formula, space group, case, functional, remark, result, experiment
Zr2CSe, R-3m, -, r2SCAN, -, resistivity times mean free path along worst axis 159 ×10⁻¹⁶ Ω m², -
Ca2Zn3InAl4, P-4m2, -, r2SCAN, -, interband ε2 (3 eV) 23; interband ε2 (5 eV) 4.7, -
spinel MnRh2O4, -, at 600 K, r2SCAN+U, -, frequency below which heat is carried (50%) 81 cm-1; frequency below which heat is carried (90%) 214 cm-1, -
IrGaB, Cmcm, -, r2SCAN, -, theoretical band gap with spin-orbit coupling 0.00 eV, -
Tb2Co(SO4)2(TeO3)2, P-1, -, r2SCAN+U, -, bulk modulus 50 GPa, -
Al4TiO8, C2/m, antisite aluminum on the titanium sublattice, r2SCAN with HSE06 band edges, further charges may be stable, unpaired electrons (charge 0) 1; unpaired electrons (charge -1) 0.00, -
YNiRuGa2, I-4m2, -, r2SCAN, -, quadrupole coupling size (Ga) 20.7 MHz; highest NQR line (Ga) 10.7 MHz, -
Ba4BiPBr2, P2/m, -, HSE06, -, theoretical least direct gap 1.22 eV; theoretical band gap with spin-orbit coupling 0.91 eV; theoretical least direct gap with spin-orbit coupling 0.91 eV, -
ZnNi4O5, C2/m, -, r2SCAN, -, magnetic moment 0.00 μB/atom, -
glassy (SiO2)0.544(Al2O3)0.183(MgO)0.272, -, -, r2SCAN with HSE06's shift, a learned potential made the glass, theoretical Tauc gap 6.104 eV; refractive index at 633 nm 1.572, -
cubic diindium trioxide, -, substitutional sulfur on the oxygen site, HSE06, the host may rearrange around S_O(+6); S_O(+6) may not be converged; shallow levels aren't counted, highest stable charge 6 e, -
RbVP2S7, C2, -, r2SCAN+rVV10 and HSE06, -, elastic constant (C44) 6.1 GPa; elastic constant (C55) 10.0 GPa; elastic constant (C66) 21.3 GPa; elastic constant (C15) 3.5 GPa; elastic constant (C25) -3.5 GPa; elastic constant (C35) 0.3 GPa, -
calcium titanium trioxide, R-3c, -, r2SCAN, -, energy above hull 14 meV/atom; cohesive energy 6.49 eV/atom; density 4.03 g/cm³, "CaTiO3 (perovskite, Pnma): density = 4 g/cm³ (specific gravity)"
TiPd14Sn, P4/mmm, "neutral antisite titanium on the palladium sublattice (site 3 of 5), 32-atom cell", r2SCAN, -, mean outward shift of the defect site's first shell of neighbours -0.035 Å; largest shift of a host atom 0.058 Å, -
InBr3, C2/m, at 600 K, r2SCAN+rVV10, -, lattice thermal conductivity 0.76 W/(m K); isotopically pure lattice thermal conductivity 0.76 W/(m K); lattice thermal conductivity in 100 nm grains 0.67 W/(m K); lattice thermal diffusivity 0.57 mm²/s; isochoric heat capacity 1.33 MJ/(m³ K); heat capacity weighted anharmonic linewidth percent of frequency 6.6, -
Cr3Si, Pm-3n, -, PBEsol, -, isotropic shear modulus 167 GPa; isotropic Young's modulus 414 GPa; isotropic Poisson's ratio 0.242; elastic constant C11 519 GPa; elastic constant C12 142 GPa; elastic constant C13 142 GPa, "shear modulus = 137 GPa, Young's modulus = 351 GPa, Poisson's ratio = 0.286, C11 = 415.5 GPa (single crystal, ultrasonic wave speeds), C12 = 98.7 GPa"
K2USe3, C2/m, -, r2SCAN+rVV10, -, mean Bader charge (K) 0.80 e; mean Bader charge (U) 1.98 e; mean Bader charge (Se) -1.19 e, -
ZnIn2Ga2, R-3m, -, r2SCAN, -, permittivity at 633 nm (ε1) -47; permittivity at 633 nm (ε2) 18, -
Nb2FePd, P4/mmm, -, MACE-MPA-0 (machine-learned potential), -, bulk modulus 176 GPa, -
Li4Sc3USe8, R-3m, -, r2SCAN, -, plasma frequency 0.68 eV; rms Fermi velocity 2.21 ×10⁵ m/s; resistivity times mean free path 249 ×10⁻¹⁶ Ω m²; lowest plasma frequency 0.43 eV; highest plasma frequency 0.77 eV; resistivity times mean free path along best axis 195 ×10⁻¹⁶ Ω m², -
InGa3P2Sb2, P-4m2, -3% biaxial strain in the (001) plane, LDA, -, "energy relative to the unstrained cell 15.35 meV/atom; mean in-plane stress, positive in tension -3.404 GPa", -
TaCoIrZn, F-43m, -, r2SCAN, -, "sizes of spin moments (with spin-orbit coupling, Co) 1.52 μB", -
Mg3Ir(10-11) surface, P63cm, "top layer MgIr, then 2 Mg and, on the other side, top layer Ir, then 2 Mg", r2SCAN, -, mean surface energy 1.26 J/m²; mean tensile surface stress averaged over directions 0.7 N/m, -
YCuTeS, R-3m, -, r2SCAN, -, volume 23.7 Å³/atom, -